Simulation summary

## Cr2 Si2 Yb1 (I4/mmm, No. 139), (100)-oriented surface, film 7.4 angstroms in thickness
DFT (PBEsol) results
remark: doubtful
work function φ: 4.21 eV

## Ni2 Si1 Sr2 (R$\bar{3}$m, No. 166)
r²SCAN+rVV10 results
E$_{f}$: -0.37 eV/atom

## Rb2Hg2PdCl8 (C2/m)
r²SCAN + SOC results
spin-orbit-induced spin splitting in the valence band: 0.00 meV
valence-band linear Rashba/Dresselhaus spin-splitting coefficient: 0.00 eV Å
conduction-band spin splitting Δ$_{c}$: 0.00 meV
SOC-induced spin-splitting parameter α (conduction band): 0.00 eV Å

## InCrF3 (P-1)
r²SCAN+U+rVV10 results
antiferromagnetic-to-paramagnetic transition temperature: 92 K
mean-field ordering temperature: 482 K
Weiss temperature: -541 K
magnon bandwidth: 43 meV
fastest spin-wave speed: 17 km/s
velocity of the slowest spin waves: 4.2 km/s

## Al1 Ga1 Zn2 (C2/m, No. 12)
DFT (r2SCAN) results
V/N: 15.5 Å^3/atom

## Mg3 Se4 Zn1 (Pmn2$_{1}$, No. 31)
r²SCAN+rVV10 results
hydrogenic donor binding energy: 57.0 meV
a$_{B}$* of a hydrogen-like donor: 17.4 Å
static relative permittivity ε$_{r}$ screening a point charge: 7.3

## cubic CaTiO$_{3}$ (Pm$\bar{3}$m, No. 221)
r²SCANh results
magnetization M: 0.00 μB per atom

## Au1 Cr4 Ga1 S8 (F$\bar{4}$3m, No. 216)
DFT (r2SCAN) results
modulus of the chromium nuclear quadrupole coupling e²Qq/h: 2.10 MHz
highest Cr NQR frequency: 1.07 MHz

## Ga1 N3 Ra3 (P6$_{3}$/m, No. 176)
r²SCAN+rVV10 results
electric field gradient V$_{zz}$ at N: 3.58 ×10²¹ V/m²
quadrupole asymmetry parameter for nitrogen: 0.75
modulus of the nitrogen nuclear quadrupole coupling e²Qq/h: 1.77 MHz
highest N NQR frequency: 1.66 MHz

## As1 Fe2 La1 N1 (Cmcm, No. 63)
DFT (r2SCAN) results
largest site-resolved magnetic moment: 2.60 Bohr magnetons
saturation magnetisation μ_0M_s: 0.00 T
Fermi-level spin polarization magnitude: 0.00 %
min(E$_{non}$-FM) − E$_{FM}$: -99 meV per magnetic atom
observed: ordered moment 1.7 μB (for Fe, neutron powder diffraction at 300 K)

## Mo2 Nd1 O8 Rb1 (Pbcn, No. 60)
DFT (r2SCAN) results
V/N: 17.0 Å^3/atom
observed: volume 16.66 Å³/atom (diffraction)

## Lu2 O7 Si2 (C2/m, No. 12)
DFT (r2SCAN) results
mean α$_{L}$ (200 K): 1.1 ppm/K
mean α$_{L}$ (300 K): 2.0 ppm/K
mean α$_{L}$ (400 K): 2.6 ppm/K
mean α$_{L}$ (500 K): 3.0 ppm/K
mean α$_{L}$ (700 K): 3.4 ppm/K
mean α$_{L}$ (1000 K): 3.7 ppm/K
observed: linear thermal expansion coefficient 5.4 10⁻⁶/K (polycrystal, 295 to 1523 K, dilatometry up to 1250 °C)